Calculated properties

| crystal | symmetry | system | functional | remark | result | expt. |
|---|---|---|---|---|---|---|
| thortveitite-type Mg$_{2}$As$_{2}$O$_{7}$ | - | - | DFT-r2SCAN | - | quadrupole coupling size (As) 124 MHz; highest NQR line (As) 61.9 MHz | - |
| Cs$_{3}$K$_{3}$CaBr$_{8}$ | #166 | - | r2SCAN+rVV10 | - | electron mass (in the ab plane) 0.43 m_e; electron mass (along c) 0.44 m_e | - |
| CsBO$_{2}$ | #140 | - | DFT-r2SCAN | - | formation energy -2.3 eV per atom | CsBO2 (R-3c): formation enthalpy -972 kJ/mol, or -2.519 eV/atom (298 K) |
| BiCoGaO$_{6}$ | #4 | - | r2SCAN+U+rVV10 | the magnetic order is undecided | largest atomic moment 0.58 μB; magnetisation 0.05 T | - |
| C8H12CuN2O8S2 | P21/c | - | r2SCAN+rVV10 shifted to the HSE06 gap | - | refractive index at long wavelengths 1.71; electronic permittivity 2.92; refractive index at 589 nm 1.74; birefringence at long wavelengths 0.233; birefringence at 589 nm 0.248; Abbe number 38 | - |
| Rh$_{2}$MoO$_{6}$ | #136 | - | DFT-r2SCAN | - | elastic constant (C11) 275 GPa; elastic constant (C12) 259 GPa; elastic constant (C13) 204 GPa; elastic constant (C33) 388 GPa; elastic constant (C44) 101 GPa; elastic constant (C66) 229 GPa | - |
| CaHfTeO$_{6}$ | #149 | - | a hybrid's calculation of manganese's light (HSE06 ΔSCF on r2SCAN+U's structure, scaled to measurement) | - | energy of Mn²⁺'s emission 2.46 eV | - |
| C$_{18}$H$_{34}$CoN$_{4}$O$_{14}$ | #2 | - | r2SCAN+rVV10 | - | site moments (Co) 2.58 μB | - |
| Ca$_{4}$PtAg$_{3}$ | #6 | - | DFT-r2SCAN | - | shear modulus 20.2 GPa; Young's modulus 52.6 GPa; Poisson ratio 0.31; density 5.52 g/cm³; hydrostatic bulk modulus 44.2 GPa; universal anisotropy index 0.48 | - |
| AuSb | #8 | - | DFT-r2SCAN | - | states at the Fermi level 0.34 per eV per atom | - |
| cubic Pd (100)/tetragonal La$_{2}$O$_{2}$Te (101) interface | - | - | r2SCAN+rVV10 | this method failed a lab check: work of separation | work of separation 1.45 J/m² | - |
| Fe$_{4}$Ir | #87 | - | DFT-r2SCAN | - | electrons per atom (filled shells, Fe 3d) 6.7; band centre from the Fermi level (filled shells, Fe 3d) -2.64 eV; electrons per atom (filled shells, Ir 5d) 8.1; band centre from the Fermi level (filled shells, Ir 5d) -3.31 eV | - |
| PdVS$_{2}$ | #166 | - | DFT-r2SCAN | - | mean Bader basin volume (Pd) 20.1 Å³; mean Bader basin volume (V) 8.6 Å³; mean Bader basin volume (S) 18.5 Å³ | - |
| Sc$_{3}$Au$_{2}$In | #164 | - | DFT-r2SCAN | - | states at the Fermi level 0.64 per eV per atom | - |
| Ag$_{2}$TiSnS$_{4}$ | #31 | - | DFT-r2SCAN | - | electron mass (along c) 0.97 m_e; electron mass (along a) 1.0 m_e; electron mass (along b) 10 m_e | - |
| wolframite InTaO$_{4}$ | #13 | 600 K | DFT-r2SCAN | - | lattice thermal conductivity 6.1 W/(m K); isotopically pure lattice thermal conductivity 6.1 W/(m K); lattice thermal conductivity in 100 nm grains 4.5 W/(m K); lattice thermal diffusivity 1.9 mm²/s; isochoric heat capacity 3.16 MJ/(m³ K); heat capacity weighted anharmonic linewidth percent of frequency 3.3 | - |
| KNp$_{4}$O$_{12}$ | #12 | - | r2SCAN+U | - | volume 17 Å³ per atom | - |
| wurtzite LiI | - | - | AFQMC on cohesion (against r2SCAN) | - | correction by AFQMC to the cohesive energy 0.14 eV per atom | - |
| PrRuGe | P4/nmm | - | DFT-r2SCAN | - | plasma energy 3.3 eV; root mean square Fermi speed 0.35 ×10⁶ m/s; coupling weighted logarithmic mean phonon energy 12 meV; coupling weighted root mean square phonon energy 15 meV; lambda times mean square phonon energy 120 meV²; phonon energy below which half of lambda lies 12 meV | - |
| RuAl$_{5}$ | #189 | - | HISS | - | lowest optical phonon at the zone centre (negative if imaginary) 132.0 cm⁻¹ | - |
| β-(Al$_{x}$Ga$_{1-x}$)$_{2}$O$_{3}$ (x = 0.375)/β-AlIn$_{x}$Ga$_{1-x}$O$_{3}$ (x = 0.25) heterostructure on β-AlIn$_{0.25}$Ga$_{0.75}$O$_{3}$(−201) | - | - | a dielectric-dependent hybrid + SOC | - | electron barrier from the first layer into the second 0.062 eV; calculated first layer's gap 5.784 eV; calculated second layer's gap 5.769 eV | - |
| YLuNi$_{2}$In$_{4}$ | #38 | - | r2SCAN+rVV10 | - | volume 20 Å³ per atom | - |
| K2HgNpS4 | P2/m | - | r2SCAN+rVV10 | - | magnetic moment 0.4 μB per atom | - |
| MgPt$_{2}$ | #141 | - | DFT-r2SCAN | - | reflectance (450 nm) 56 %; reflectance (550 nm) 61 %; reflectance (633 nm) 66 %; reflectance (650 nm) 67 % | - |
| ZrFe$_{6}$Al$_{6}$ | #71 | - | DFT-r2SCAN | - | volume 14 Å³ per atom | - |
| 4H-SiC | #186 | carbon-chlorine pair ($\mathrm{C_{i}}$–$\mathrm{Cl_{C}}$) | DFT-r2SCAN | Cl_C–C_i(0) has rearranged away from the named sites | binding energy (positive if they attract) (Cl_C(0) + C_i(0) → Cl_C–C_i(0)) 3.66 eV | - |
| CsLiMnTe2 | I-4m2 | - | DFT-r2SCAN | - | Neel temperature 116 K; mean field temperature 277 K; Curie Weiss temperature -266 K; magnon bandwidth 31 meV; fastest magnon speed 14 km/s | - |
| PbB2O3F2 | P31m | electrons | r2SCAN + SOC | - | Seebeck coefficient at 300 K (doping 1e+18 per cm³) -678 μV/K; Seebeck coefficient at 300 K (doping 1e+19 per cm³) -480 μV/K; Seebeck coefficient at 300 K (doping 1e+20 per cm³) -286 μV/K; Seebeck coefficient at 300 K (doping 1e+21 per cm³) -120 μV/K | - |
| ZnCdTaN3 | Cm | 1 + 1 superlattice | DFT (LDA) | - | calculated band gap 1.7 eV | - |
| C$_{24}$H$_{20}$BNa | #121 | - | r2SCAN+rVV10 | - | hole mass (in the ab plane) 3.5 m_e; hole mass (along c) 7.8 m_e | - |
| CO$_{2}$ | #180 | - | TASK | doubtful | hole mass (harmonic mean over directions) 1.786 m_e | - |
| InAl$_{5}$As$_{3}$Sb$_{3}$ | #156 | - | M05 | - | calculated widest gap near the Fermi level 1.736 eV; calculated gap between filled and empty levels 1.736 eV | - |